Simulation summary

orthorhombic MnWO3F2 (Cmcm)
functional: r²SCAN+U and HSE06
electronic dielectric constant: 3.32
ionic dielectric constant: 10.8
refraction index: 1.82
optical anisotropy Δn: 0.186
reflectance in the transparent region below the gap: 0.085
electronic dipole polarizability: 9.69 Å³ per formula unit

tetragonal PZT 50/50 (P4mm)
functional: HSE06
electronic dielectric constant: 5.40
refraction index: 2.32
optical anisotropy Δn: 0.049
reflectance in the transparent region below the gap: 0.159
electronic dipole polarizability: 19.6 Å³ per formula unit
experimental value: PbZr0.5Ti0.5O3 (alloy, P4mm): refractive index 2.54 (film, ellipsometry at 633 nm); PbZr0.5Ti0.5O3 (perovskite, P4mm): electronic permittivity 5.64 (film, spectroscopic ellipsometry)

RbB3O5 (P212121)
functional: HSE06
electronic dielectric constant: 2.29
refraction index: 1.51
optical anisotropy Δn: 0.089
reflectance in the transparent region below the gap: 0.042
electronic dipole polarizability: 8.28 Å³ per formula unit

monoclinic iron(III) selenate (P21/c)
functional: HSE06
electronic dielectric constant: 3.44
refraction index: 1.85
optical anisotropy Δn: 0.031
reflectance in the transparent region below the gap: 0.090
electronic dipole polarizability: 24.7 Å³ per formula unit

RhSi2O(PO4)3 (P321)
functional: HSE06
electronic dielectric constant: 2.62
refraction index: 1.62
optical anisotropy Δn: 0.032
reflectance in the transparent region below the gap: 0.056
electronic dipole polarizability: 20.9 Å³ per formula unit

rhombohedral K3Cu3P2 (R-3m)
functional: r2SCAN
electronic dielectric constant: 6.74
ionic dielectric constant: 4.21
refraction index: 2.60
optical anisotropy Δn: 0.499
reflectance in the transparent region below the gap: 0.197
electronic dipole polarizability: 29.0 Å³ per formula unit

rhombohedral ScInSeS (R3m)
functional: r2SCAN
electronic dielectric constant: 10.0
ionic dielectric constant: 27.4
refraction index: 3.17
optical anisotropy Δn: 0.094
reflectance in the transparent region below the gap: 0.271
electronic dipole polarizability: 17.5 Å³ per formula unit

monoclinic NaBaFe2F9 (P21/c)
functional: r²SCAN+U and HSE06
electronic dielectric constant: 2.36
ionic dielectric constant: 9.29
refraction index: 1.54
optical anisotropy Δn: 0.015
reflectance in the transparent region below the gap: 0.045
electronic dipole polarizability: 13.0 Å³ per formula unit

beta-copper pyrovanadate (C2/c)
functional: PBEsol+U
electronic dielectric constant: 4.86
ionic dielectric constant: 4.77
refraction index: 2.20
optical anisotropy Δn: 0.311
reflectance in the transparent region below the gap: 0.141
electronic dipole polarizability: 19.9 Å³ per formula unit
experimental value: refractive index 2.055 (β, at 589 nm)

orthorhombic indium monosulfide
functional: HSEsol
electronic dielectric constant: 7.88
frequency of the softest optical mode at the Brillouin-zone center: 43 cm-1
highest Γ-point phonon frequency including LO–TO splitting: 348 cm-1

Sr2CoTaO6 (Fm-3m)
functional: r²SCAN+U
electronic dielectric constant: 5.33
ionic dielectric constant: 14.9
refraction index: 2.31
optical anisotropy Δn: 0.000
reflectance in the transparent region below the gap: 0.156
electronic dipole polarizability: 16.6 Å³ per formula unit

rhombohedral BaBi2Al2O7 (R32)
functional: HSE06
electronic dielectric constant: 3.25
refraction index: 1.80
optical anisotropy Δn: 0.116
reflectance in the transparent region below the gap: 0.082
electronic dipole polarizability: 21.8 Å³ per formula unit